Calculated properties

r²SCAN gives orthorhombic Cu8Au4In in Pmm2, No. 25 a N(EF) including spin-orbit coupling of 0.31 per eV per atom.

r2SCAN+rVV10 predicts that TmMg(110)/LuTaO4(010) has a smallest cross-interface atomic separation of 2.10 angstrom and an interface dipole potential step ΔV of 0.09 eV.

r²SCAN predicts that the (001) surface of CsCu5Se3 in Pmma (ending in Cs over 2 Se, from the bulk band edges) (remark: The ionisation energy lies outside the usual range, so it may be wrong) has a surface electron affinity (EA) of 1.1 eV.

r2SCAN+rVV10 with HSE06 band edges predicts that the selenium self-interstitial in rock-salt calcium selenide in Fm-3m, No. 225 has a trap level Et − Ev (+1/0) of 0.31 eV and a trap depth Ec − Et (+1/0) of 2.65 eV.

r²SCAN gives Hf9W4Fe in P63/mmc a mean atomic volume of 20 A^3/atom.

r2SCAN + spin-orbit coupling gives monoclinic CoIrSb6 in C2/m, No. 12 a spin-splitting energy ΔE (VB) of 0.00 meV, a valence-band spin-splitting coefficient α of 0.00 eV Å, a SOC-induced conduction-band spin splitting of 0.00 meV and a spin-splitting coefficient αCB of 0.00 eV Å.

r²SCAN predicts that MgTiSiO5 in P1 has a modulus of elasticity in shear of 77.4 GPa, a Young's modulus E of 188 GPa, a negative ratio of transverse to axial strain of 0.21, a density of 3.54 g/cc, a K of 89.9 GPa and a universal anisotropic index of 1.3.

r2SCAN+rVV10 gives orthorhombic Ba2MgBi2 in Ibam, No. 72 a bulk-to-shear modulus ratio of 2.00, a longitudinal elastic wave velocity (vl) of 2.94 km s⁻¹, a shear wave velocity of 1.61 km s⁻¹, a vm of 1.79 km s⁻¹, a ΘD of 157 K and a glass limit of κ_lat of 0.30 W/m-K.

r²SCAN predicts that orthorhombic BaCaCdAs2 in Cmc21, No. 36 has a computed lowest direct bandgap of 1.138 eV.

r²SCAN predicts that rhombohedral NaLi2TlCl6 in R3, No. 146 has a minimum lithium–chlorine bond distance d_min of 2.48 angstrom, a minimum thallium–chlorine bond distance d_min of 2.59 angstrom and a minimum sodium–chlorine bond distance d_min of 2.71 angstrom.

GGA-PBEsol predicts that orthorhombic Co2Au3In2Bi in Pmm2, No. 25 has an a-axis length of 4.374 angstrom, a lattice constant b of 6.482 angstrom, a unit cell dimension c of 5.231 angstrom, a density of 12.85 g/cc, a mean nearest-neighbor separation of 2.646 angstrom and a shortest Au–neighbor distance in the first coordination shell of 2.704 angstrom.

r2SCAN+rVV10 predicts that AgScSe2(10-10)/GeS2(001) has a work of separation of 0.22 J/m², a smallest cross-interface atomic separation of 3.09 angstrom and an interface dipole potential step ΔV of 0.52 eV.

r2SCAN+rVV10 and r2SCAN gives hexagonal W3MoS8 in P-6m2, No. 187 (remark: signs depend on the cell's orientation) a piezo coefficient d22 of -0.2 pC/N.

r2SCAN with HSE06 band edges gives a vacancy on the aluminum sublattice in monoclinic AlVO4 (aluminum vanadate) in C2/m, No. 12 (in the growth limit that most favours this defect) (remark: further charges may be stable) a ΔEf(q = +3) with the Fermi energy at the VBM of 1.75 eV, a ΔEf(q = +2) with the Fermi energy at the VBM of 2.54 eV, a ΔEf(q = +1) with the Fermi energy at the VBM of 4.08 eV, a ΔEf(q = 0) with the Fermi energy at the VBM of 5.92 eV, a ΔEf(q = -1) with the Fermi energy at the VBM of 7.71 eV and a ΔEf(q = -3) with the Fermi energy at the VBM of 10.74 eV.

r2SCAN+rVV10 predicts that monoclinic C16H24Cl4N2Pd in C2, No. 5 has an electron effective mass along the b axis of 1.1 m_0.

HSE predicts that cubic V3W5 in Im-3m, No. 229 has a density of states N(E) averaged over approximately EF ± 0.2 eV of 0.525 states/eV per atom.

r²SCAN gives rhombohedral MgIr3Si7 (10-11) in R-3c, No. 167 (top layer Si, then Si, IrSi and Si) a work function φ of 4.7 eV.

PET-OMAD-S (machine-learned potential) predicts that orthorhombic LaAgPt2Tl2 in Cccm, No. 66 has a mean atomic volume of 22 A^3/atom.

r²SCAN predicts that triclinic BaTaV2O8 in P1, No. 1 has an antiferromagnetic transition temperature of 24 K, a mean-field ordering temperature of 68 K and a Curie–Weiss θ of -40 K.

r²SCAN gives orthorhombic Rh6CuGa5 (110) in Cmmm, No. 65 a specific surface energy of 2.0 J/m².

PET-OMat-S (machine-learned potential) gives monoclinic Ge2BiGaSe5 in Cm, No. 8 (remark: without LO-TO splitting) a highest optical phonon frequency at Γ of 251 cm^-1.

r²SCAN gives monoclinic Mg2Pt2Zn3 in C2/m, No. 12 a stiffness coefficient c11 of 111 GPa, a stiffness coefficient c12 of 82.1 GPa, a stiffness coefficient c13 of 66.8 GPa, a stiffness coefficient c22 of 158 GPa, a stiffness coefficient c23 of 101 GPa and a stiffness coefficient c33 of 122 GPa.

r²SCAN gives tetragonal HfCuSi in I4/mmm, No. 139 a modulus of elasticity in shear of 103 GPa, a Young's modulus E of 254 GPa, a negative ratio of transverse to axial strain of 0.24, a density of 9.89 g/cc, a K of 160 GPa and a universal anisotropic index of 0.25.

r²SCAN predicts that Hf3ZrN4 in P4/mmm has a formation energy of -1.9 eV atom⁻¹.

r²SCAN gives hexagonal NiSn in P63/mmc, No. 194 a mean atomic volume of 17 A^3/atom. In experiments on it, the volume is 18.18 Å³/atom (diffraction).

r²SCAN predicts that a silver-on-magnesium substitution in tetragonal SrMg2PtGe in I4mm, No. 107 (substituted fraction x = 1/10) has a substitution energy of 0.8 eV.

r²SCAN predicts that hexagonal Ba2CuZn (0001) in P63/mmc, No. 194 (remark: on (0001), next to Ba) has a dissociation barrier of adsorbed NH3 (r2SCAN) of 1.02 eV, an activation barrier Ea for dissociative adsorption of NH3(g) calculated with the r2SCAN functional of 0.53 eV and a r2SCAN TS energy for NH3 dissociation relative to the gas-phase molecule and clean surface of 0.529 eV.

GGA-PBEsol gives Hg substituting for Al in chalcopyrite CuAlSe2 in I-42d (1 in 8) a substitution energy of 1.9 eV.

r2SCAN+rVV10 gives P43212 SiO2(001) on Cmc21 Ge2ON2(110) a work of separation of 2.68 J/m², a smallest cross-interface atomic separation of 1.75 angstrom and an interface dipole potential step ΔV of 0.818 eV.

HSE gives a copper-on-zinc substitution in tetragonal Cs3ZnH5 in I4/mcm, No. 140 (remark: further charges may be stable) a trap level Et − Ev (+1/-1) of 1.45 eV and a trap depth Ec − Et (+1/-1) of 2.26 eV.

r²SCAN predicts that rhombohedral YAg3S3 in R-3, No. 148 has a density of 5.62 g/cc, an E_hull (compound itself excluded from the hull) of 31 meV per atom and an energy of cohesion of 4.00 eV atom⁻¹.

r²SCAN predicts that hexagonal Y4C2TeSe in P-6m2, No. 187 has a CIE 1976 lightness of 66, a CIE a* of -6, a colour coordinate b* of 6 and a CIELAB chroma of 9.